DFT results

Compound, Symmetry, Case, Theory, Remark, Calculated band gap [eV], lab value
hexagonal ScB₂N₃, No. 176, in the AlB₂N₃ lattice, HSE06, -, 2.95, -
monoclinic AlGa₃P₂Bi₂, No. 5, -, HSE06, -, 0.77, -
tetragonal Ag₂CdSiO₄, No. 82, -, r2SCAN+rVV10, -, 0.21, -
monoclinic Mg₃PdO₂(BO₃)₂, No. 12, -, r2SCAN, -, 1.93, -
triclinic ZnTaVO₆, No. 1, -, HSE06, -, 4.32, -
CaP2, P21/m, -, HSE06, -, 0.00, -
hexagonal GeSb₄Te₇, -, -, GW (G0W0 from r2SCAN), -, 0.54, "GeSb4Te7 (amorphous): optical gap 0.5 eV (film, optical transmission)"
monoclinic SrCrO₄, No. 14, r2SCAN-optimized structure, r2SCAN with its own U and V, -, 4.22, "optical gap 2.45 eV (taken as an indirect gap, at an unstated temperature, by optical absorption, on a single crystal)"
orthorhombic AuCuS, No. 63, -, HSE03, -, 0.58, -
monoclinic Na₂CoPdO₄, No. 10, -, HSE06, -, 1.57, -
Cs3LaBi2S6, C2/m, -, HSE06, -, 2.86, -
cubic Li₃Sb, -, -, evGW@r2SCAN, -, 1.48, band gap 1.25 eV (β)
orthorhombic VTc₂O₉, No. 36, -, HSE06, -, 2.16, -
ZnAl₂O₄ spinel, -, +2.4% equibiaxial strain in (111), r2SCANh, -, 5.18, -
m-ZrO₂, -, -, r2SCAN, -, 4.16, band gap 5.5 eV
monoclinic RaHCl₃, No. 14, -, r2SCAN+rVV10, -, 5.78, -
monoclinic ZrPtS₄, No. 10, -1% equibiaxial strain in (100), LDA, -, 0.54, -
rhombohedral Hg(SeH)I, No. 160, -, HSE06, -, 0.58, -
monoclinic LiLu₂NbO₆, No. 14, "+1.6% (010) biaxial strain, out-of-plane dimension fixed", r2SCAN+SOC, -, 3.89, -
monoclinic RbPCl₆, No. 12, -, HSE06, -, 3.25, -
trigonal Li₃AlS₂, No. 156, -, r2SCAN, -, 1.52, -
Co3Ga, Immm, -, HSE06, -, 0.00, -
monoclinic InB₃P₄, No. 8, -, HISS, doubtful, 0.79, -
SrCa2O3, P-3m1, -, DD-r2SCANH with spin-orbit coupling, -, 6.36, -
hexagonal Ni₂Nb₉S₆, No. 189, -, r2SCAN+rVV10, -, 0.00, -
tetragonal Ba₈As₅F, No. 82, -, r2SCAN+rVV10, -, 1.15, -
tetragonal ordered Mg₀.₇₅Hg₀.₂₅Te, No. 121, -, DD-r2SCANH with spin-orbit coupling, -, 2.49, -
cubic CaSO₄, No. 198, -, DD-r2SCANH, -, 10.37, -
triclinic IBr₃, No. 2, pressure: 1 GPa, r2SCAN+D3(BJ), -, 1.13, -
orthorhombic AcS₂, No. 62, -, HSE06, -, 1.73, -
rhombohedral MnSc₂TiO₆, No. 146, -, HSE06, -, 3.70, -
rhombohedral LiAc₂TaS₆, No. 148, -, HSE06, -, 1.72, -